Computed values

| formula | space group | system | functional | remark | result | experimental value |
|---|---|---|---|---|---|---|
| scandium sesquisulfide (Sc$_2$S$_3$) | Fddd | [001] axis strained uniaxially by -0.8% | LC-ωPBE | - | computed band-gap energy 6.6 eV | unstrained Sc2S3 (Fddd): band gap 2.53 eV (powder, diffuse reflection spectroscopy) |
| Li2CuW2O8 | P-1 | at 600 K | DFT (r2SCAN) | - | frequency ω at which the normalized cumulative κ$_L$ reaches 50% 57 1/cm; frequency ω at which the normalized cumulative κ$_L$ reaches 90% 305 1/cm | - |
| Au$_3$Ag$_2$Bi$_3$ | P6$_3$/mcm | - | DFT (r2SCAN) | - | density of states N(E) averaged over approximately E$_F$ ± 0.4 eV 0.370 states/eV per atom | - |
| Nb5W | Cmmm | neutral W-on-Nb antisite (next to 8 Nb), 24-atom cell, Nb-rich | DFT (r2SCAN) | - | defect formation enthalpy ΔH$_f$ 0.0 eV | - |
| Sc4HgS2 | Cmcm | (023) surface | DFT (r2SCAN) | - | surface energy σ 1.1 J/m2 | - |
| Ni$_6$B$_2$As | Immm | - | DFT (r2SCAN) | - | perceptual lightness L* 79; redness (a*) -1; CIELAB b* (+ yellow, − blue) 6; CIELAB chroma 6 | - |
| AgHfVO$_5$ | C2/c | hole-type charge carriers | r2SCAN + spin-orbit coupling | The holes are so heavy that they may hop rather than move in bands, which the calculation assumes | S (600 K, doping 1e+18 cm⁻³) 804 μV/K; S (600 K, doping 1e+19 cm⁻³) 605 μV/K; S (600 K, doping 1e+20 cm⁻³) 406 μV/K; S (600 K, doping 1e+21 cm⁻³) 205 μV/K | - |
| Nb$_{28.57}$O$_{71.43}$ glass | - | point defect Bi$_{\mathrm{Nb}}$, site-averaged | hybrid DFT (HSE06) | this method failed its lab check; a learned potential made the glass | (+/0) level relative to the valence band maximum 1.79 eV; (+/0) level's depth below the conduction band minimum 2.53 eV; (-/2-) level relative to the valence band maximum 1.29 eV; (-/2-) level's depth below the conduction band minimum 3.02 eV; (0/2-) level relative to the valence band maximum 1.97 eV; (0/2-) level's depth below the conduction band minimum 2.34 eV | - |